Simulation summary

CuNb5 in Cmmm, cell parameters taken from V5Cu / PET-OMat-S (machine-learned potential) (remark: without LO-TO splitting) / highest zone-center phonon frequency 357 cm⁻¹
Sr6YScB6O18 in R-3 / DFT-r2SCAN (remark: without LO-TO splitting) / highest zone-center phonon frequency 1320 cm⁻¹
Zn5BeSe6 in P3m1 / DFT-r2SCAN (remark: without LO-TO splitting) / highest zone-center phonon frequency 518 cm⁻¹
Cd3Au4Nb2 in P-3m1 / PET-MAD-S 1.6 (machine-learned potential) (remark: without LO-TO splitting) / highest zone-center phonon frequency 154 cm⁻¹
SnZrS3 in Pnma / r2SCAN+rVV10 (remark: without LO-TO splitting) / highest zone-center phonon frequency 337 cm⁻¹ [lab value: highest zone-centre phonon 331.5 cm⁻¹ (single crystal, 5 K, Raman)]
VAgP2O7 in P21/c / r2SCAN+U (remark: without LO-TO splitting) / highest zone-center phonon frequency 1241 cm⁻¹
ordered Mg0.4Cd0.6S in R-3m, biaxial ε_∥ = -1%, (10-10) plane / DFT-PBEsol (remark: without LO-TO splitting) / highest zone-center phonon frequency 360 cm⁻¹
Ra2NaO6Br in Fm-3m, biaxial ε_∥ = -1.5%, (001) plane / N12-SX (remark: without LO-TO splitting) / highest zone-center phonon frequency 677 cm⁻¹
Ag5MgSr in I-4m2 / PET-MAD-S 1.6 (machine-learned potential) (remark: without LO-TO splitting) / highest zone-center phonon frequency 258 cm⁻¹
Pt7AlGe2 in I4/mmm / DFT-PBEsol (remark: without LO-TO splitting) / highest zone-center phonon frequency 255 cm⁻¹
In2AuTi in P4/mmm, -3.6% uniaxial strain parallel to [001] / optB88-vdW (remark: without LO-TO splitting) / highest zone-center phonon frequency 210 cm⁻¹
Fe4SrBaO8 in P-31m / r2SCAN+U (remark: without LO-TO splitting) / highest zone-center phonon frequency 813 cm⁻¹
AlGaNP in P3m1, -2.25% uniaxial strain parallel to [11-20] / DFT-PBEsol (remark: without LO-TO splitting) / highest zone-center phonon frequency 703 cm⁻¹
IrY6O12 in R-3 / DFT-r2SCAN (remark: without LO-TO splitting) / highest zone-center phonon frequency 712 cm⁻¹
Zn2Ni2NbTi in P-3m1 / DFT-HSE06 (remark: without LO-TO splitting) / highest zone-center phonon frequency 311 cm⁻¹
Hf3Ga3Al2 in Pmmm / HSEsol (remark: without LO-TO splitting) / highest zone-center phonon frequency 313 cm⁻¹
In2B2N3Sb in Imm2 / PET-OMat-S (machine-learned potential) (remark: without LO-TO splitting) / highest zone-center phonon frequency 1629 cm⁻¹
PbSnSSe in P2/m, -1.5% uniaxial strain along [100], other dimensions held / DFT-r2SCAN (remark: without LO-TO splitting) / highest zone-center phonon frequency 206 cm⁻¹
Cd3BeSe2Te2 in Pmm2 / SevenNet-l3i5 (machine-learned potential) (remark: without LO-TO splitting) / highest zone-center phonon frequency 416 cm⁻¹
Pt8Co in I4/mmm, biaxial ε_∥ = +0.75%, (001) plane / MEAM (force field) (remark: without LO-TO splitting) / highest zone-center phonon frequency 181 cm⁻¹
Ru2Y5O12 in C2/m / DFT-r2SCAN (remark: without LO-TO splitting) / highest zone-center phonon frequency 733 cm⁻¹
BiSrO3 in R3 / DFT-r2SCAN (remark: without LO-TO splitting) / highest zone-center phonon frequency 576 cm⁻¹
Hf4C3N in P4/mmm / PET-MAD-S 1.6 (machine-learned potential) (remark: without LO-TO splitting) / highest zone-center phonon frequency 600 cm⁻¹
NbRb3SeTe3 in R3m, biaxial ε_∥ = -2.4%, (0001) plane / DFT-PBEsol (remark: without LO-TO splitting) / highest zone-center phonon frequency 314 cm⁻¹
RuNb3 in Fm-3m, at p = 10 GPa / HISS (remark: without LO-TO splitting) / highest zone-center phonon frequency 258 cm⁻¹
GaRbCs2F6 in Fm-3m / DFT-r2SCAN (remark: without LO-TO splitting) / highest zone-center phonon frequency 532 cm⁻¹
GaCuGe in F-43m / DFT (LDA) (remark: without LO-TO splitting) / highest zone-center phonon frequency 197 cm⁻¹
CdRbCs2F6 in C2/m / DFT-HSE06 (remark: doubtful: the cells may differ in a second way, such as a distortion that only some of them made, so their differences needn't come from the stated change; without LO-TO splitting) / highest zone-center phonon frequency 452 cm⁻¹
TbFe(CN)6·4H2O in Cmcm / r2SCAN+rVV10 (remark: without LO-TO splitting) / highest zone-center phonon frequency 3749 cm⁻¹
Ba2AlGeP in P21/m / r2SCAN+rVV10 (remark: without LO-TO splitting) / highest zone-center phonon frequency 453 cm⁻¹
Sr2MgMoN4 in Pmmn / DFT-r2SCAN (remark: has imaginary modes; without LO-TO splitting) / highest zone-center phonon frequency 925 cm⁻¹
Mn2PbI6 in C2/m / rVV10 (remark: without LO-TO splitting) / highest zone-center phonon frequency 152 cm⁻¹